DFT results

When CaAl2P2 (calcium aluminum phosphide) in R-3m is calculated with DFT-HSE06, the computed lowest direct bandgap is 2.36 eV.

When Eu6O12Te in R-3 is calculated with DFT-r2SCAN, the computed lowest direct bandgap is 0.26 eV.

We ran DFT-HSE06 on RaBaZnN2 (radium barium zinc nitride) in P4/nmm and found that its computed lowest direct bandgap is 1.27 eV and its computed band gap with SOC is 1.17 eV.

We ran DFT-HSE06 on Pb3BeO4 (lead beryllium oxide) in P6_3 and found that its computed lowest direct bandgap is 3.68 eV and its computed band gap with SOC is 3.35 eV.

When Ac2VTcO6 in R-3 is calculated with DFT-r2SCAN, the computed lowest direct bandgap is 0.38 eV.

We ran DFT-HSE06 on K2NiF4-type rubidium tetrafluoromanganate(II) and found that its computed lowest direct bandgap is 4.98 eV.

We ran DFT-HSE06 on BaInAlSe4 in I222 and found that its computed lowest direct bandgap is 3.37 eV.

When BeCu2Se4Si in I-42m is calculated with DFT-HSE06, the computed lowest direct bandgap is 1.75 eV.

When Cl4S2Te2Zr3 in P2/m is calculated with HSEsol, the computed lowest direct bandgap is 1.06 eV, the volumetric mass density is 3.82 g/cm³ and the energy above the convex hull of competing phases is 52 meV/atom.

When O2RbSb in C2/c is calculated with DFT-HSE06, the computed lowest direct bandgap is 3.32 eV and the volumetric mass density is 4.55 g/cm³.

We ran DFT-HSE06 on CsF3Hf2Se3 in P-3 and found that its computed lowest direct bandgap is 2.23 eV.

We ran DFT-r2SCAN on Rb2LiIrF6 in Fm-3m and found that its computed lowest direct bandgap is 2.86 eV.

We ran DFT-HSE06 on AgBS3Tl2 in R3 and found that its computed lowest direct bandgap is 2.73 eV.

We ran DFT-r2SCAN on KGeCl3 (potassium germanium chloride) in P2_1/m and found that its computed lowest direct bandgap is 3.97 eV.

When Cs4Cr3Cl12 (cesium chromium chloride) in Cm is calculated with r2SCAN+U, the computed lowest direct bandgap is 0.98 eV.

We ran DFT-HSE06 on Ba3S4Se3Zr2 in I4/mmm and found that its computed lowest direct bandgap is 1.26 eV.

When Tl2VO3 in P21/m is calculated with r2SCAN+U, the computed lowest direct bandgap is 0.75 eV.

When BaCu2O2 (barium copper oxide) in I-42d is calculated with DFT-HSE06, the computed lowest direct bandgap is 3.21 eV.

We ran HSE06+D3 on BiH4I4N in C2 and found that its computed lowest direct bandgap is 2.35 eV, its volumetric mass density is 5.00 g/cm³ and its energy above the convex hull of competing phases is 35 meV/atom.

We ran DFT-HSE06 on GeHgLi2Te4 in I-4 and found that its computed lowest direct bandgap is 1.89 eV.

When Cs2ZnPdF6 (cesium zinc palladium fluoride) in Fm-3m is calculated with r2SCAN+rVV10, the computed lowest direct bandgap is 1.72 eV.

We ran DFT-HSE06 on Na2SrZnSb2 (sodium strontium zinc antimonide) in Pmc2_1 and found that its computed lowest direct bandgap is 0.63 eV.

We ran DFT-HSE06 on TlAuS2 in P21/c and found that its computed lowest direct bandgap is 1.01 eV.

When Li20Co11O32 (lithium cobalt oxide) in C2 is calculated with r2SCAN+U, the computed lowest direct bandgap is 1.12 eV.

We ran DFT-HSE06 on Ba6Ho3AlO12 (barium holmium aluminum oxide) in R-3 (remark: 4f levels left out) and found that its computed lowest direct bandgap is 4.97 eV.

When La3BiSe3 (lanthanum bismuth selenide) in C2 is calculated with DFT-HSE06, the computed lowest direct bandgap is 0.78 eV.

We ran r2SCAN+rVV10 on Be3P2 (beryllium phosphide) in P-4m2 and found that its computed lowest direct bandgap is 1.05 eV.

When Al2Mg2S2Se3 in P-3m1 is calculated with DFT-HSE06, the computed lowest direct bandgap is 2.40 eV.

We ran HSEsol on CsAu3S2 (cesium gold sulfide) in P-3m1 and found that its computed lowest direct bandgap is 2.87 eV, its volumetric mass density is 7.39 g/cm³ and its energy above the convex hull of competing phases is -43 meV/atom.

We ran DFT-r2SCAN on La4Co4O11 (lanthanum cobalt oxide) in Pm and found that its computed lowest direct bandgap is 0.72 eV.

We ran DFT-HSE06 on ordered Ga0.5Al1.5O3 in R3 and found that its computed lowest direct bandgap is 6.91 eV. Experimentally, Ga0.5Al1.5O3 (alloy, R-3c) has a band gap of 7.88 eV (film, XPS energy-loss onset).

We ran r2SCAN+U on La2NiCoO6 in R-3 and found that its computed lowest direct bandgap is 1.11 eV.